formula	symmetry	case	theory	remark	result	observed
Ba2MgZrSe5	Cmc21	at 300 K	r2SCAN+rVV10	-	cubic forces at classical thermal displacements percent of harmonic 21; four phonon percent of heat carrying phonons scattering 9; tunnelling percent of conductivity 19	-
AlH6La	R-3m	conduction electrons	r2SCAN + spin-orbit coupling	-	Seebeck coefficient at 900 K (doping 1e+18 per cm³) -728 μV/K; Seebeck coefficient at 900 K (doping 1e+19 per cm³) -530 μV/K; Seebeck coefficient at 900 K (doping 1e+20 per cm³) -337 μV/K; Seebeck coefficient at 900 K (doping 1e+21 per cm³) -168 μV/K	-
B3Si	Imma	Be replacing B (site 1 of 4), 1 in 48	r2SCANh	doubtful: the cell isn't fully relaxed	calculated widest gap near the Fermi level 0.940 eV; net spin moment of the cell 1 μB; largest spin moment on one atom 0.098 μB	undoped B3Si (Imma): band gap 2.0 eV (diffuse reflectance)
hcp Hf	P63/mmc	at 300 K	r2SCAN	metallic, and in good metals electrons carry most of the heat; the lattice part leaves out scattering by electrons, so may be too high	electronic thermal conductivity by Wiedemann Franz at 300 K 26 W/(m K); lattice thermal conductivity 18 W/(m K); isotopically pure lattice thermal conductivity 18 W/(m K); lattice thermal conductivity in 100 nm grains 13 W/(m K); lattice thermal diffusivity 9.7 mm²/s; isochoric heat capacity 1.81 MJ/(m³ K); heat capacity weighted anharmonic linewidth percent of frequency 0.67	thermal conductivity 23 W/(m K) (hexagonal)